| Crystal | Space group | Case | Theory | Remark | Result | experiment |
|---|---|---|---|---|---|---|
| Zn3NiTe5 | P3 | - | PET-OMat, harmonic, at constant volume, on a structure that the potential relaxed and DFT didn't | - | constant-volume heat capacity CV at 298 K (MLIP, harmonic approximation) 216.9 J/(mol K) | - |
| BaCaRh₂N₂ | P4̄m2 | - | r2SCAN | - | ΔE_hull 6 meV/atom; cohesive energy 4.76 eV/atom; DOS at the Fermi level 0.37 per eV per atom; Sommerfeld parameter γ from the bare DOS at EF 5.22 mJ/(mol K²); ρ 6.20 g/cm^3 | - |
| Co₇In | Fm3̄m | at 5 GPa | PBEsol+DMFT | - | Sommerfeld coefficient 93.76 mJ/(mol K²) | - |
| Zr₄TaIn₃ | I4/mmm | - | r2SCAN | - | ΔE_hull 59 meV/atom; cohesive energy 5.03 eV/atom; DOS at the Fermi level 0.33 per eV per atom; Sommerfeld parameter γ from the bare DOS at EF 6.32 mJ/(mol K²); ρ 8.58 g/cm^3; ΔHf (incl. SOC) -0.295 eV/atom | - |
| BaCu3O4 | Cmmm | - | PBEsol+DMFT | - | Sommerfeld coefficient 24.288 mJ/(mol K²) | - |
| BaCaSi | P4/nmm | - | r2SCAN | - | Cv(50 K) 29.1 J/(mol K); Cv(100 K) 52.5 J/(mol K); Cv(200 K) 67.8 J/(mol K); Cv(298 K) 71.4 J/(mol K); Cv(600 K) 74.1 J/(mol K); Cv(1000 K) 74.4 J/(mol K) | - |
| Pd₂Pt₃Cu₂ | C2/m | - | r2SCAN | - | ΔE_hull 20 meV/atom; cohesive energy 4.82 eV/atom; DOS at the Fermi level 1.07 per eV per atom; Sommerfeld parameter γ from the bare DOS at EF 17.71 mJ/(mol K²); ρ 15.47 g/cm^3; ΔHf (incl. SOC) -0.105 eV/atom | - |
| solid Ni₃Sn₂ | - | - | r2SCAN | - | volume change on formation from the elements -14.33 %; enthalpy of formation from the elements -128.25 kJ/mol; ΔE vs. competing phases -18.70 kJ/mol; Young's modulus 178.200 GPa; K 146.5 GPa; shear modulus 68.7 GPa | - |
| kotulskite (PdTe) | P63/mmc | -1.2% biaxial strain in the (10-10) plane | PBEsol+DMFT | - | Sommerfeld coefficient 2.456 mJ/(mol K²) | PdTe (P63/mmc): Sommerfeld coefficient = 6.3 mJ/(mol K²) (below 10 K, from the heat capacity, on a polycrystal) |
| Co2Pd5Pt4 | P2/m | - | r2SCAN | - | ΔE_hull 69 meV/atom; cohesive energy 4.82 eV/atom; DOS at the Fermi level 0.94 per eV per atom; Sommerfeld parameter γ from the bare DOS at EF 24.2 mJ/(mol K²); ρ 14.68 g/cm^3; ΔHf (incl. SOC) -0.022 eV/atom | - |
| L12 NbRh₃ | - | - | r2SCAN | - | ΔE_hull 7 meV/atom; cohesive energy 6.26 eV/atom; DOS at the Fermi level 0.50 per eV per atom; Sommerfeld parameter γ from the bare DOS at EF 4.72 mJ/(mol K²); ρ 11.54 g/cm^3 | - |
| Pd₂Zn₃In | P6/mmm | - | r2SCAN | - | ΔE_hull 100 meV/atom; cohesive energy 2.87 eV/atom; DOS at the Fermi level 0.36 per eV per atom; Sommerfeld parameter γ from the bare DOS at EF 5.10 mJ/(mol K²); ρ 8.98 g/cm^3 | - |
| LaAuAl₅ | P4/mmm | - | r2SCAN | - | ΔE_hull 185 meV/atom; cohesive energy 3.95 eV/atom; DOS at the Fermi level 0.28 per eV per atom; Sommerfeld parameter γ from the bare DOS at EF 4.69 mJ/(mol K²); ρ 5.56 g/cm^3; ΔHf (incl. SOC) -0.347 eV/atom | - |
| Y2Se2S | Immm | - | r2SCAN+rVV10 | - | vibrational entropy S_vib at T = 50 K 18.5 J/(mol K); vibrational entropy S_vib at T = 100 K 60.5 J/(mol K); vibrational entropy S_vib at T = 200 K 129.0 J/(mol K); vibrational entropy S_vib at T = 298 K 175.0 J/(mol K); vibrational entropy S_vib at T = 600 K 260.0 J/(mol K); vibrational entropy S_vib at T = 1000 K 323.0 J/(mol K) | - |
| YMg₂S₃ | P3̄m1 | - | r2SCAN | - | ΔE_hull 74 meV/atom; cohesive energy 4.54 eV/atom; DOS at the Fermi level 0.21 per eV per atom; Sommerfeld parameter γ from the bare DOS at EF 2.94 mJ/(mol K²); ρ 3.43 g/cm^3 | - |
| amorphous Sb₀.₃₆Se₀.₃₆Ge₀.₂₈ | - | - | r2SCAN+rVV10 | a learned potential made the glass | S_vib at T = 300 K 5.15 k_B per atom; zero-point vibrational energy 23.8 meV/atom | - |
| Nb₃W₅ | Im3̄m | - | PET-OMAD-S (machine-learned potential) | - | lowest zone-centre optic mode frequency (negative when imaginary) 136.5 cm-1; orientation-averaged linear thermal expansion coefficient αL(300 K) 5.489 ppm/K; thermodynamic Grüneisen parameter γth at 300 K 1.632; molar heat capacity at constant pressure and 300 K 190.32 J/(mol K); absolute entropy at 298.15 K 262.64 J/(mol K) | - |
| Sr2CuO3 | Immm | - | r2SCAN | - | lowest zone-centre optic mode frequency (negative when imaginary) 120.0 cm-1; orientation-averaged linear thermal expansion coefficient αL(300 K) 11.70 ppm/K; thermodynamic Grüneisen parameter γth at 300 K 1.506; molar heat capacity at constant pressure and 300 K 131.70 J/(mol K); absolute entropy at 298.15 K 146.58 J/(mol K) | - |
| Cr₅Co(100) slab | Cmmm | 5.9 Å film | PBEsol+DMFT | - | Sommerfeld coefficient 61.26 mJ/(mol K²) | - |
| YGe | Pnma | - | r2SCAN | - | vibrational entropy S_vib at T = 50 K 5.8 J/(mol K); vibrational entropy S_vib at T = 100 K 23.0 J/(mol K); vibrational entropy S_vib at T = 200 K 51.2 J/(mol K); vibrational entropy S_vib at T = 298 K 69.8 J/(mol K); vibrational entropy S_vib at T = 600 K 103.8 J/(mol K); vibrational entropy S_vib at T = 1000 K 129.2 J/(mol K) | - |
| η-carbide Nb₃Cr₃C | - | - | r2SCAN | - | ΔE_hull 139 meV/atom; cohesive energy 5.45 eV/atom; DOS at the Fermi level 0.19 per eV per atom; Sommerfeld parameter γ from the bare DOS at EF 3.08 mJ/(mol K²); ρ 7.81 g/cm^3 | - |
| BaB₄S₇ | Pmn2₁ | - | r2SCAN | - | Cv(50 K) 34 J/(mol K); Cv(100 K) 90 J/(mol K); Cv(200 K) 174 J/(mol K); Cv(298 K) 222 J/(mol K); Cv(600 K) 275 J/(mol K); Cv(1000 K) 290 J/(mol K) | - |
| YCoSn | Pnma | - | PBEsol+DMFT | - | Sommerfeld coefficient 7.779 mJ/(mol K²) | - |
| K₃Ce₂PaSe₆ | C2/m | - | r2SCAN+rVV10 | - | ΔE_hull 19 meV/atom; cohesive energy 4.74 eV/atom; DOS at the Fermi level 0.52 per eV per atom; Sommerfeld parameter γ from the bare DOS at EF 14.6 mJ/(mol K²); ρ 4.97 g/cm^3; ΔHf (incl. SOC) -1.857 eV/atom | - |